Calculated properties

Formula, Symmetry, Case, Method, Remark, Result, measured
C₂₆H₁₆CuN₄O₄, P1̄, -, r2SCAN+rVV10, -, magnetic moment 0.02 μB per atom, -
amorphous Ge38Se34Te28, -, -, r2SCAN with HSE06's shift, a learned potential made the glass, refractive index at 1550 nm 3.570, -
WSe₂(0001)/hexagonal CdS(0001)A interface, -, -, r2SCAN+rVV10 with HSE06 band edges, -, valence offset (film less substrate) 0.845 eV; conduction offset (film less substrate) 0.0691 eV, "the interface of WSe2 with CdS (wurtzite): valence band offset 0.6 eV (WSe2's edge is the higher, textured CdS(0001) film on WSe2(0001), photoemission)"
MgZrIrIn, F4̄3m, -, SCAN, -, electron effective mass 1.05 electron masses, -
ScAlWO₆, P3̄1c, -, r²SCAN, -, cohesive energy with spin-orbit coupling 6.57 eV/atom, -
ilmenite NiTiO₃, R3̄, -, r2SCAN0, without LO-TO splitting, highest zone-center phonon 746 cm⁻¹, "highest zone-centre phonon 705 cm⁻¹ (powder, Raman spectroscopy)"
film of trigonal Si₃N₄(101̄0) on Ca₃Ti₂O₇(100), -, -, r2SCAN+rVV10, -, work of separation 2.22 J/m²; shortest distance across 1.61 Å; interface dipole 2.82 eV, -
Nb₂CuCS₂, P3m1, biaxially strained by -1% in the (112̄0) plane, PET-OMat-S (machine-learned potential), -, lowest optical phonon at the zone centre (negative if imaginary) 84.61 cm⁻¹, -
(011)-oriented KTb₂CuS₄ surface, Cmcm, "terminated by Cu over S and S, from the bulk band edges", HSE, 4f levels left out, surface ionization energy 5.62 eV, -
YPS₄, I4₁/acd, "Y-site Ca, Wyckoff position 8a (0, 0.25, 0.38)", r2SCAN with HSE06 band edges, -, emission width at 300 K (electron capture at charge 0) 0.50 eV, -
RbAgCdTe₂, I4̄m2, -, HSE, -, calculated smallest direct gap 1.713 eV, -
ErPtGe, Pnma, -, r²SCAN, 4f levels left out, calculated band gap with spin-orbit coupling 0.00 eV, -
RuB, Immm, -, r²SCAN, -, shear modulus 157 GPa; Young's modulus 402 GPa; Poisson ratio 0.28; density 9.06 g/cm³; hydrostatic bulk modulus 300 GPa; universal anisotropy index 0.64, RuB (P-6m2): bulk modulus 261 GPa (powder)
CaIrO₄, P2₁, "neutral Ir vacancy, μ_Ir at the Ir-rich limit", r²SCAN, -, formation energy 6.01 eV, -
SrCo₂GeO₆, I4mm, -, r2SCAN+U, -, volume 13.0 Å³ per atom, -
LaSnSe, P4/nmm, -, r2SCAN+rVV10, -, formation energy -1.56 eV per atom, -
Cs₂SiOS₂, P1̄, -, r2SCAN+rVV10, -, energy above hull 33 meV/atom; cohesive energy 4.37 eV/atom; density 3.46 g/cm³, -
CdSiAsP, Cc, at 300 K, r²SCAN, -, cubic forces at classical thermal displacements percent of harmonic 17; four phonon percent of heat carrying phonons scattering 11; tunnelling percent of conductivity 1, -
MnFePt2Ni12, P4/mmm, -, SOGGA11, -, density of states within about 0.4 eV of the Fermi level 1.450 states/eV per atom; largest spin moment on one atom 3.006 μB, -
WP₂(111) on a Ba₃As₁₄(010) substrate, -, -, r2SCAN+rVV10 with HSE06 band edges, this method failed a lab check: a barrier's change between two metals on one substrate, electron barrier 0.79 eV; hole barrier 0.97 eV, -
VCrPt6, P4/mmm, -, GGA-PBEsol, -, lowest optical phonon at the zone centre (negative if imaginary) 73.64 cm⁻¹, -
RaPuCl₆, R3̄, -, r2SCAN+U, -, magnetisation 0.17 T, -
Au₃Pd, Pmm2, -, EAM (force field), -, volume 16.5 Å³ per atom, -
InAl₂As₃, Imm2, biaxially strained by -1.2% in the (001) plane, r²SCAN, -, lowest optical phonon at the zone centre (negative if imaginary) 69.87 cm⁻¹; mean lattice thermal conductivity at 300 K 26.35 W/(m K); mean lattice thermal conductivity at 300 K with a single isotope of each element 26.41 W/(m K), -